Calculated properties

With WC, we obtain for SiSn (P-6m2, hexagonal) a theoretical band gap of 0.0 eV.
Calculations on orthorhombic YNiO3 perovskite (double counting: following, kelvin: 600) with PBEsol+DMFT at 600 K, paramagnetic yield a paramagnet's gap by DMFT of 0.0 eV, a mass enhancement by DMFT of 3.1, an electronic heat capacity coefficient γ by DMFT, per formula unit of 14.9 mJ/(mol K²), a paramagnet's largest lasting local moment along one axis by DMFT of 0.7 μB and a largest instantaneous local moment along one axis by DMFT of 1.41 μB.
With DFT-LDA, we obtain for BeCdSSe (P3m1, trigonal) (-2.25% biaxial strain in the (0001) plane, other dimensions held) a mean electron mass of 0.13 m_e.
Calculations on famatinite Cu3SbS4 (I-42m, tetragonal) with r2SCAN+rVV10 yield a density of 4.78 g/cm³, an energy above competing phases of 18 meV/atom and a cohesive energy of 3.75 eV/atom. Measurements on Cu3SbS4 (I-42m) find a density of 4.687 g/cm³ (famatinite, 299 K, X-ray density).
Calculations on CsSrAs (P4/nmm, tetragonal) with HSE yield a volume of 42 Å³/atom.
Calculations on CaMg2Sb2 (P-3m1, trigonal) (-1% biaxial strain in the (0001) plane) with PET-OMat-S (machine-learned potential) yield a mean lattice thermal conductivity at 300 K of 4.544 W/(m K), a lattice thermal conductivity across the c axis at 300 K of 4.542 W/(m K), a lattice thermal conductivity along the c axis at 300 K of 4.549 W/(m K) and a mean lattice thermal conductivity at 300 K with a single isotope of each element of 4.590 W/(m K). In experiments on unstrained CaMg2Sb2 (P-3m1), the thermal conductivity is 4.55 W/(m K) (polycrystal, 295 K, laser flash).
Calculations on TlPbF3 (R3c) with r2SCAN+rVV10 yield a density of 8.14 g/cm³, an energy above competing phases of 39 meV/atom and a cohesive energy of 3.89 eV/atom.
With r²SCAN, we obtain for LaYO2Te (P4/nmm, tetragonal) a net moment of 0.0 μB/atom.
With r2SCAN+rVV10, from the Fermi surface, we obtain for In2MoS2 (P3m1) a mean plasma frequency of 5.64 eV.
Calculations on HfNbN (P3m1, trigonal) with r²SCAN yield a resistivity times mean free path, ρλ (mean over directions) of 29.90 10⁻¹⁶ Ω m², a resistivity times mean free path, ρλ (in the basal plane) of 32.60 10⁻¹⁶ Ω m², a resistivity times mean free path, ρλ (along c) of 25.64 10⁻¹⁶ Ω m², a Poisson's ratio (Hill average) of 0.270, a longitudinal speed of sound in a polycrystal of 5.964 km/s and a transverse speed of sound in a polycrystal of 3.348 km/s.
Calculations on famatinite-type InGa3P4 (I-42m, tetragonal) with GGA-PBEsol yield a transverse speed of sound in a polycrystal of 3.264 km/s and an elastic Debye temperature of 389.4 K.
Calculations on Li4CaSn4Te7 (P21/m) with r2SCAN+rVV10 yield a volume of 29 Å³/atom.
Calculations on half-Heusler LiInGe with SCAN yield a volume of 21 Å³/atom.
With r2SCAN+rVV10, we obtain for Tl2CdSnTe4 (I-42m) a density of 7.31 g/cm³, an energy above competing phases of -17 meV/atom and a cohesive energy of 2.82 eV/atom.
Calculations on HfTaTi2N4 (I-4m2, tetragonal) with r²SCAN yield an elastic constant C33 of 632.7 GPa, an elastic constant C44 of 140.3 GPa, a Poisson's ratio (Hill average) of 0.251, a longitudinal speed of sound in a polycrystal of 7.274 km/s, a transverse speed of sound in a polycrystal of 4.194 km/s and an elastic Debye temperature of 636.1 K.
With DFT-LDA, we obtain for C54 TiSi2 (+1.5% uniaxial strain along [010]) a density of states within about 0.2 eV of the Fermi level of 0.357 states/eV per atom, an energy relative to the unstrained cell of 2.994 meV/atom and a uniaxial stress, positive in tension of 4.708 GPa.
With r²SCAN, we obtain for LiMgZnGa (F-43m, cubic) a density of 4.40 g/cm³, a cohesive energy of 2.08 eV/atom and a states at Fermi level of 0.174 per eV per atom.
With r²SCAN, we obtain for AgGa (Pmma, orthorhombic) a volume of 17 Å³/atom. In the lab, AgGa (Pm-3m) shows a volume of 15.94 Å³/atom (diffraction).
Calculations on stibnite Sb2S3 (Pnma) with r2SCAN+rVV10 yield a density of 4.56 g/cm³, an energy above competing phases of -68 meV/atom and a cohesive energy of 3.28 eV/atom. Measurements on it find a density of 4.56 g/cm³ (stibnite) and a cohesive energy of 3.12 eV per atom (heats of formation).
With LDA against the same mixture, we obtain for Bi2PtTeSe4 (P3m1, trigonal) (compare: mixture) an energy in LDA above the mixture of its competing phases of 38 meV per atom.
With SevenNet-0 (machine-learned potential), we obtain for LiGa (Fd-3m) an energy of formation of -0.3 eV/atom. Experimentally, LiGa (Fd-3m) has a formation enthalpy of -69 kJ/mol (by direct reaction calorimetry).
Calculations on K2NiAs2 (Cmcm) with GGA-PBE yield a net moment of 0.0 μB/atom.
With GFN1-xTB (tight binding), we obtain for c-BAs (at 2.5 GPa) a theoretical band gap of 1.2 eV. Experimentally, BAs (zincblende, F-43m) at ambient pressure has a band gap of 1.83 eV (single crystal, UV-Vis transmission).
Calculations on KTa3S6 (R-3, rhombohedral) with r2SCAN+rVV10 yield a volume of 24 Å³/atom.